Calculated properties

Within r²SCAN+rVV10, PuAg3Br8 [#166] is found to have a cell volume per atom of 29 Å³ per atom. AlV [#65] was studied in r²SCAN, where its cell volume per atom equals 15 Å³ per atom. Within r²SCAN, Sn2Ga3PdCd3 [#189] is found to have a cell volume per atom of 22 Å³ per atom. magnesium orthovanadate (Mg3V2O8) [#166] was studied in r²SCAN, where its cell volume per atom equals 11 Å³ per atom. Within r²SCAN, Mg3Pt2Ge2 [Pbcm] is found to have a cell volume per atom of 18 Å³ per atom. Within r²SCAN, Au4Pd5Ti [#12] is found to have a cell volume per atom of 16 Å³ per atom. Within PET-OMat-S (machine-learned potential), Li2MnSiSe4 [I-4] is found to have a cell volume per atom of 24 Å³ per atom. CuPt4Ni3 [#123] was studied in PET-OMat-S (machine-learned potential), where its cell volume per atom equals 13 Å³ per atom. BiAu3Na2RbSb [#160] was studied in HSE, where its cell volume per atom equals 28 Å³ per atom. Zn3MoO6 [R3] was studied in r²SCAN, where its cell volume per atom equals 11 Å³ per atom. Within r²SCAN+rVV10, Tl4FrBr5 [#71] is found to have a cell volume per atom of 39 Å³ per atom. ZnCuPdSr [#160] was studied in PET-OMAD-S (machine-learned potential), where its cell volume per atom equals 21 Å³ per atom. BaSnP2 [I-42d] was studied in HSE06+D3, where its cell volume per atom equals 27 Å³ per atom. Within vdW-DF3-opt2, HfSe5 [Cmcm] is found to have a cell volume per atom of 26 Å³ per atom. SnMnMgO4 [#74] was studied in r²SCAN+U, where its cell volume per atom equals 12 Å³ per atom. Within r²SCAN, MgSr14Ba [#38] is found to have a cell volume per atom of 55 Å³ per atom. lanthanum oxytelluride (La2O2Te) [#139] was studied in r²SCAN+D3, where its cell volume per atom equals 22 Å³ per atom. Experiment gives it a volume of 22.13 Å³/atom (diffraction). Ga4NP3 [#156] was studied in r²SCAN, where its cell volume per atom equals 18 Å³ per atom. Within DFT-LDA, C4H5BrN2O [#2] (at 2 GPa) is found to have a cell volume per atom of 9 Å³ per atom. In experiments on C4H5BrN2O (P-1) at ambient pressure, the volume is 11.53 Å³/atom (293 K, diffraction). AuSrAs [#187] was studied in PET-MAD-S 1.6 (machine-learned potential), where its cell volume per atom equals 25 Å³ per atom. Pb2ZnPt2 [#164] was studied in HSE, where its cell volume per atom equals 22 Å³ per atom. Nb2AuAgSe4 [#164] was studied in r²SCAN, where its cell volume per atom equals 22 Å³ per atom. In27Rb8Sb19 [#81] was studied in r²SCAN+rVV10, where its cell volume per atom equals 34 Å³ per atom. Within r²SCAN, CuRu3Sc4 [#123] is found to have a cell volume per atom of 16 Å³ per atom. Within r²SCAN+rVV10, IrRbS2 [#166] is found to have a cell volume per atom of 21 Å³ per atom. Within r²SCAN+rVV10, BiNiMgLa2 [#123] is found to have a cell volume per atom of 28 Å³ per atom. Ni4GeSi [#99] was studied in GGA-PBEsol, where its cell volume per atom equals 12 Å³ per atom. B2 CuSc [#221] was studied in revPBE, where its cell volume per atom equals 18 Å³ per atom. As measured, it has a volume of 17.26 Å³/atom (diffraction). thortveitite-type Sc2Ge2O7 [C2/m] was studied in rigid-ion Morse (force field), where its cell volume per atom equals 13 Å³ per atom. K3GaF6 [Fm-3m] was studied in r²SCAN, where its cell volume per atom equals 16 Å³ per atom. In the lab, it shows a volume of 16.26 Å³/atom (diffraction). Within r²SCAN+rVV10, NaBa3NbS6 [R-3c] is found to have a cell volume per atom of 26 Å³ per atom. Within SG4, B19 TiPt [Pmma] is found to have a cell volume per atom of 15 Å³ per atom. In experiments on TiPt (Pm-3m), the volume is 16.26 Å³/atom (diffraction).